Simulation summary

| Compound | Space group | Case | Theory | Remark | Result | experimental value |
|---|---|---|---|---|---|---|
| Zr6Al2P | No. 189 | - | r²SCAN | - | formation energy -0.67 eV per atom | - |
| Ca5Ni9P7 | No. 174 | - | r²SCAN | - | avg. Bader charge (Ca) 1.38 e; avg. Bader charge (Ni) -0.01 e; avg. Bader charge (P) -0.97 e | - |
| rock-salt RbCl | - | - | PBE0 | - | Debye temp. 171 K | Debye temperature = 165 K (calorimetric, low-temperature limit) |
| CaBiTaO6 | No. 163 | - | r²SCAN | - | rigidity modulus 45.2 GPa; Young's modulus (Y) 118 GPa; ν 0.30; mass per unit volume 6.89 g/cm³; bulk modulus B 86.1 GPa; universal anisotropy index A^U 0.80 | - |
| Ba5SrS2Se4 | C2/m | - | MACE-MPA-0+D3(BJ) (machine-learned potential) | - | formation energy -2.14 eV per atom | - |
| Sn2GeSi11 | No. 8 | V_Si^0 (site 3 of 11), 42-atom supercell, referenced to the pure elements | optPBE-vdW | doubtful: it includes the strain energy of another functional's geometry | defect formation energy 0.95 eV | - |
| CuAu-ordered GaAlN2 | - | N_Al | r2SCAN with HSE06 band edges | - | zero-phonon line for hole capture in charge state 0 2.30 eV; E_rel (h⁺ capture at q = 0) 1.30 eV; average vibrational quantum for hole capture by a center of charge 0 35 meV; lower bound to the Huang-Rhys S factor for hole capture at a centre in charge state 0 37.5; classical hole capture barrier from the configuration coordinate diagram (initial charge 0) 0.19 eV; vertical emission energy for radiative hole capture by the 0 state 1.00 eV | - |
| Mg4SSe3 | P3m1 | - | PBEsol | - | bulk modulus 50 GPa | - |
| C7H8CuIN2O | No. 2 | - | r2SCAN+rVV10 | - | volume 10.7 Å³ per atom | volume = 11.18 Å³/atom (153 K, diffraction) |
| Sn6AlGa2N3 | C2/m | - | r²SCAN | - | DOS near E_F (about ±0.4 eV) 0.311 states/eV per atom | - |
| YPt2Zn | No. 62 | - | r²SCAN | - | per-atom electron population of the occupied Y(4d) states 2.1; occupied Y 4d band centre relative to E_F -2.98 eV; per-atom electron population of the occupied Pt(5d) states 9.2; occupied Pt 5d band centre relative to E_F -3.15 eV; per-atom electron population of the occupied Zn(3d) states 9.9; occupied Zn 3d band centre relative to E_F -7.39 eV | - |
| InAl2GaAs2Sb2 | No. 6 | +1.5% (010) biaxial strain, out-of-plane dimension fixed | MS0 | - | total energy per atom referenced to zero strain 5.341 meV per atom; average in-plane stress (σ_xx + σ_yy)/2 (tensile > 0) 1.972 GPa | - |
| BiAlTeO6 | P-31c | holes | r2SCAN + SOC | - | largest ratio of power factor to scattering time at 600 K 35 ×10¹⁰ W/(m K² s); largest ratio of power factor to scattering time at 900 K 53 ×10¹⁰ W/(m K² s) | - |
| Sn4Hg2Se3Te3 | No. 6 | - | PET-MAD-S 1.6 (machine-learned potential) | - | bulk modulus 36 GPa | - |
| MgBeSn2As4 | No. 82 | Li_Be | r2SCAN+rVV10 with HSE06 band edges | - | (1-/0) level relative to the valence band maximum 0.04 eV; (1-/0) level's depth below the conduction band minimum 1.23 eV | - |
| a-Si31.5Ca12.2O18.6N37.7 | - | - | r²SCAN | a learned potential made the glass | static dielectric constant 9.926 | - |